calcium copper magnesium oxide CaCuMg14O16 in No. 47
functional: r²SCAN+U
ΔH_f: -2.88 eV atom⁻¹

C15 LuRh2 in Fd-3m
functional: PBE+D3
ΔH_f: -0.73 eV atom⁻¹

C32H18F20O6U in No. 2
functional: r²SCAN+rVV10
ΔH_f: -0.76 eV atom⁻¹

cesium sodium mercury chloride CsNaHgCl4 in No. 11
functional: r²SCAN+rVV10
ΔH_f: -1.62 eV atom⁻¹

C12H12Br2Cl2CuN2 in P-1
functional: r²SCAN+D3(BJ)
ΔH_f: -0.17 eV atom⁻¹

AuYSrSTe2 in No. 63
functional: DFT-PBEsol
ΔH_f: -1.33 eV atom⁻¹

yttrium cobalt silicide YCo2Si2 in No. 139
functional: DFT (r2SCAN)
ΔH_f: -0.76 eV atom⁻¹

platinum tin sulfide Pt3Sn2S2 in No. 166
functional: DFT (LDA)
ΔH_f: -0.45 eV atom⁻¹

MnAl2Sn in P-1
functional: DFT (r2SCAN)
ΔH_f: -0.15 eV atom⁻¹

cesium magnesium plutonium sulfide CsMgPuS3 in No. 63
functional: r²SCAN+rVV10
ΔH_f: -1.83 eV atom⁻¹

Hf2CuPd in Fm-3m
functional: DFT-PBEsol
ΔH_f: -0.34 eV atom⁻¹

Li2Se in I4/mmm
functional: DFT (r2SCAN)
ΔH_f: -1.39 eV atom⁻¹
measured: Li2Se (Fm-3m): formation enthalpy = -442.3 kJ/mol (calorimetry)

francium palladium fluoride Fr2PdF5 in No. 123
functional: DFT-PBEsol
ΔH_f: -2.13 eV atom⁻¹

zirconium aluminum carbide ZrAl4C4 in No. 164
functional: DFT (r2SCAN)
ΔH_f: -0.39 eV atom⁻¹

SrP5 in Pnma
functional: DFT (r2SCAN)
ΔH_f: -0.44 eV atom⁻¹

strontium nickel oxide Sr9Ni7O21 in No. 167
functional: r²SCAN+U
ΔH_f: -2.07 eV atom⁻¹